DFT (r2SCAN) gives La2O2(SO4) (I-42m) a mass density of 5.04 g/cm³, a decomposition energy ΔEd (compound minus competing phases) of 81 meV atom⁻¹ and an atomization energy per atom of 5.97 eV/atom. As measured, La2O2(SO4) (orthorhombic) has a density of 5.58 g/cm³ (X-ray density). r2SCAN+rVV10 predicts that Cs₂VCl₄F₂ (C2/m) has a mass density of 3.35 g/cm³, a decomposition energy ΔEd (compound minus competing phases) of -5 meV atom⁻¹ and an atomization energy per atom of 3.92 eV/atom. DFT-PBEsol predicts that magnesium orthosilicate (Mg₂SiO₄) (Fd-3m) (-2.4% uniaxial strain along [110]) has a calculated energy band gap of 4.90 eV. In the lab, unstrained Mg2SiO4 (Pnma) shows an optical gap of 8.4 eV (optical absorption and reflectivity). PBE+D3(BJ) gives a sheet of aluminum trichloride (AlCl₃) (C2/m) (3 layers) a cleavage energy of 0.19 J/m^2. DFT (r2SCAN) gives BaBe₂N₂ (I4/mcm) an E_f of -1.15 eV/atom. DFT (r2SCAN) predicts that LiZrPtZn (F-43m) has a maximum on-site magnetic moment of 0.29 μB, a saturation magnetic polarisation Js of 0.17 T, an unsigned degree of spin polarisation at EF of 53 % and a magnetic energy difference ΔE = E_other − EFM (lowest-energy other order) of 29.2 meV per magnetic atom. DFT (r2SCAN) gives LuAu₃ (Pmmn) a mass density of 16.71 g/cm³, a decomposition energy ΔEd (compound minus competing phases) of -8 meV atom⁻¹, an atomization energy per atom of 4.39 eV/atom and a density of states at the Fermi energy of 0.33 per eV per atom. the Bethe-Salpeter equation (on r2SCAN's bands) predicts that GaNbOCl₅ (P-1) has a BSE binding energy of the lowest singlet exciton of 1.921 eV and a ΔEST of 516.4 meV. DFT (r2SCAN) gives EuCuP (P63/mmc) a mass density of 7.03 g/cm³, a decomposition energy ΔEd (compound minus competing phases) of -106 meV atom⁻¹, an atomization energy per atom of 4.18 eV/atom and a density of states at the Fermi energy of 0.42 per eV per atom. optB88-vdW predicts that SiSn (P6₃mc) (+0.5% biaxial strain in the (0001) plane) has a lowest zone-center optical phonon frequency (negative if imaginary) of 37.91 cm^-1. DFT-PBEsol gives TaZn₂ (Fd-3m) a λep of 0.249 and a mean free path le of conduction electrons at 300 K of 8.428 nm. PBE+D3(BJ) gives a sheet of Bi₂Se₂Te (two layers, turned 180°, Se over Se) a bilayer binding energy of 0.211 J/m^2.